Calculated properties

Calculations on Hg2Nb2O7 [Ima2] with DFT (r2SCAN) yield a magnetic moment of 0.00 μB per atom.

With DFT (PBEsol), we obtain for Cd2SeS [P-4m2] a calculated band gap of 0.65 eV.

With r²SCAN+rVV10 with independent particles and HSE06's gap, where absorption reaches 1 per μm, we obtain for rhombohedral graphitic C3N4 (remark: 0.55 eV above the gap) a photon energy at which absorption reaches 1 per μm of 3.35 eV.

Calculations on Pb2SeBr2 [Pnma] with r²SCAN+rVV10 yield a density of 7.14 g/cm³, an energy above competing phases of 1 meV/atom and a cohesive energy of 3.27 eV/atom.

Experiment gives AgSbS2 (Cc) a volume of 23.17 Å³/atom (diffraction). With DFT (r2SCAN), we obtain for AgSbS2 [C2/c] a volume of 22.4 Å³ per atom.

Calculations on Mn2RuBr7 [C2/m] (double counting: following, kelvin: 600) with PBEsol+DMFT at 600 K yield a magnetic ions' share of the states at the poorer edge of the gap by DMFT, taken as 0 if there is no gap or a wide band sets it of 78 %.

With DFT (r2SCAN), we obtain for PdBaSb [P6_3/mmc] a magnetic moment of 0.00 μB per atom.

Calculations on CuCsBr2 [I-42d] with hybrid DFT (HSE06) yield a calculated least direct gap of 2.78 eV.

Calculations on Al2YAsSe6 [P1] with r²SCAN+rVV10 yield a calculated band gap of 1.83 eV.

Experiment gives OsO2 (P42/mnm) a resistivity of 22.4 μΩ cm (single crystal, 295 K) and a resistivity of 16 μΩ cm (single crystal, 295 K). Calculations on rutile-type OsO2 with DFT (PBEsol) yield a lowest optical phonon at the zone centre (negative if imaginary) of 153.5 cm⁻¹, a resistivity from phonons at 300 K (in the basal plane) of 29.17 μΩ cm, a resistivity from phonons at 300 K (along c) of 33.77 μΩ cm, an electron-phonon coupling constant λ of 0.526 and an electrons' mean free path at 300 K of 6.641 nm.

Calculations on chalcopyrite AlGaAs2 with DFT (PBEsol) yield a hole mass (harmonic mean over directions) of 0.159 m_e, a shear modulus (Hill average) of 41.12 GPa, a Young's modulus (Hill average) of 103.4 GPa, an elastic constant C11 of 108.6 GPa and an elastic constant C12 of 51.98 GPa.

With DFT (r2SCAN), we obtain for FeCa2H6 [Fm-3m] a formation energy of -0.61 eV per atom.

When TlI (Cmcm) is measured, the band gap is 2.8 eV. With hybrid DFT (HSE06), we obtain for TlI [Cmcm] a calculated band gap of 2.62 eV.

In the lab, Al5Fe2 (Cmcm) shows a density of 3.963 g/cm³ (X-ray). Calculations on Al5Fe2 [C2/m] with DFT (r2SCAN) yield a density of 4.06 g/cm³, an energy above competing phases of 64 meV/atom, a cohesive energy of 4.07 eV/atom and a states at Fermi level of 0.51 per eV per atom.

With r²SCAN0, we obtain for BaClF [Pnma] a calculated band gap of 8.26 eV.

With r²SCAN+rVV10, we obtain for PuK2Cl6 [C2/m] (remark: the magnetic order is undecided) a magnetic moment of 0.44 μB per atom.